First-principles data

Within r2SCAN meta-GGA, Sr3GaN3 [P63/m] is found to have a highest mode slope of 7.2 cm-1/GPa, a highest mode Gruneisen parameter of 0.82, a least Gruneisen parameter of modes from 50 cm-1 of 0.0 and a bulk modulus of 67 GPa.
Within r2SCAN meta-GGA, quadruple perovskite HoCu3Fe4O12 is found to have a mean spins with what they induce (Fe) of 4.63 μB.
Ce3O3S2 [Pnma] was studied in r2SCAN meta-GGA, where its states at the Fermi level per eV per atom of its element (Ce 5d) equals 0.030, its states at the Fermi level per eV per atom of its element (Ce 4f) equals 2.31, its states at the Fermi level per eV per atom of its element (O 2p) equals 0.019 and its states at the Fermi level per eV per atom of its element (S 3p) equals 0.038.
Within r2SCAN meta-GGA, Zr2IrGa8 [P4/mmm] is found to have a plasma frequency of 5.17 eV, a rms Fermi velocity of 7.18 ×10⁵ m/s, a resistivity times mean free path of 14.2 ×10⁻¹⁶ Ω m², a lowest plasma frequency of 3.78 eV, a highest plasma frequency of 5.74 eV and a resistivity times mean free path along best axis of 11.7 ×10⁻¹⁶ Ω m².
Within r2SCAN meta-GGA, HfZr2TaN4 [P2/m] is found to have a mean Bader basin volume (Hf) of 10.7 Å³, a mean Bader basin volume (Zr) of 11.5 Å³, a mean Bader basin volume (Ta) of 11.5 Å³ and a mean Bader basin volume (N) of 11.8 Å³.
Within r²SCAN+rVV10, BaLaAgTe3 [Cmcm] (at 300 K) is found to have a lattice thermal conductivity (a) of 1.8 W/(m K), a lattice thermal conductivity (b) of 0.66 W/(m K) and a lattice thermal conductivity (c) of 0.95 W/(m K).
Within r²SCAN + spin-orbit coupling, conduction electrons in Ba7Bi4O [C2/m] (remark: The undoped crystal's own electrons and holes change the coefficient by 10 μV/K or more up to 10¹⁸ per cm³ at 900 K, and the second set's often at heavier doping and lower temperature too. Those values hang on the gap, and on giving electrons and holes the same relaxation time. r2SCAN usually makes a gap too narrow. HSE06 gives these bands a gap of 1.09 eV) is found to have a Seebeck coefficient at 900 K (doping 1e+18 per cm³) of -490 μV/K, a Seebeck coefficient at 900 K (doping 1e+19 per cm³) of -499 μV/K, a Seebeck coefficient at 900 K (doping 1e+20 per cm³) of -310 μV/K and a Seebeck coefficient at 900 K (doping 1e+21 per cm³) of -114 μV/K.
Within r2SCAN meta-GGA, Rh3Ir [I4/mmm] is found to have a nearest neighbours (Rh–Ir) of 2.69 Å and a nearest neighbours (Rh–Rh) of 2.69 Å.
CaCuPtSi2 [I-4m2] (+2.4% biaxial strain in the (001) plane, other dimensions held) was studied in vdW-DF3-opt1, where its density of states within about 0.2 eV of the Fermi level equals 0.446 states/eV per atom, its energy relative to the unstrained cell equals 12.07 meV/atom and its mean in-plane stress, positive in tension equals 5.135 GPa.
Zr2Cu2SnSiP2 [P-4m2] was studied in HSE06 hybrid DFT, where its volume equals 16.3 Å³/atom.
a film of ruthenium(0001) on barium oxide (110) was studied in r²SCAN+rVV10, where its spacing equals 2.18 Å.
cubic copper tantalum sulfide (110) covered by hexagonal zirconium diboride (10-11) was studied in r²SCAN+rVV10 (remark: this method failed a lab check: work of separation), where its work of separation equals 1.69 J/m².
Within r²SCAN+rVV10, Cs2Li2TiS4 [P42/mcm] is found to have a field gradient Vzz (S) of 1.04 ×10²¹ V/m², a field gradient's asymmetry (S) of 0.35, a quadrupole coupling size (S) of 1.74 MHz and a highest NQR line (S) of 0.888 MHz.
Within r2SCAN meta-GGA, YCoNiSi2 [I-4m2] is found to have a field gradient Vzz (Y) of -1.53 ×10²¹ V/m², a field gradient's asymmetry (Y) of 0.00, a field gradient Vzz (Co) of -3.03 ×10²¹ V/m², a field gradient's asymmetry (Co) of 0.00, a quadrupole coupling size (Co) of 30.7 MHz and a highest NQR line (Co) of 6.59 MHz.
Within DFT-LDA, ilmenite-type CdTiO3 (at 4 GPa) is found to have a theoretical smallest direct gap of 3.071 eV. In experiments on CdTiO3 (R-3), the band gap is 3.98 eV (film, 125.07 nm, UV-Vis transmission).
V2ZnN [P63/mmc] was studied in r2SCAN meta-GGA, where its shear modulus equals 117 GPa, its Young's modulus equals 285 GPa, its Poisson ratio equals 0.22, its density equals 6.49 g/cm³, its hydrostatic bulk modulus equals 170 GPa and its universal anisotropy index equals 0.11.